DFT results

| formula | space group | system | measured | method | remark | result |
|---|---|---|---|---|---|---|
| amorphous InGaZnO4 | - | interstitial K, mean over sites, Fermi level at the valence band's top, against bcc K | - | DFT-r2SCAN | the same calculation in HSE06 failed its lab check; a learned potential made the glass | E_form for charge state +1 -2.58 eV |
| La2CuAs3O | Pnma | - | - | DFT-r2SCAN | - | ⟨q_Bader⟩(La) 1.80 e; ⟨q_Bader⟩(Cu) 0.11 e; ⟨q_Bader⟩(As) -0.78 e; ⟨q_Bader⟩(O) -1.36 e |
| intermetallic SrMg2ZnSn | I4mm | - | - | DFT-r2SCAN | - | Re εr at 633 nm wavelength -7.8; imaginary dielectric function ε2(633 nm) 26 |
| CdCl2-type CoCl2 | R-3m | - | optical gap 3.35 eV (single crystal, charge-transfer absorption edge) | vdW-DF2 | - | calculated band gap Eg 0.73 eV |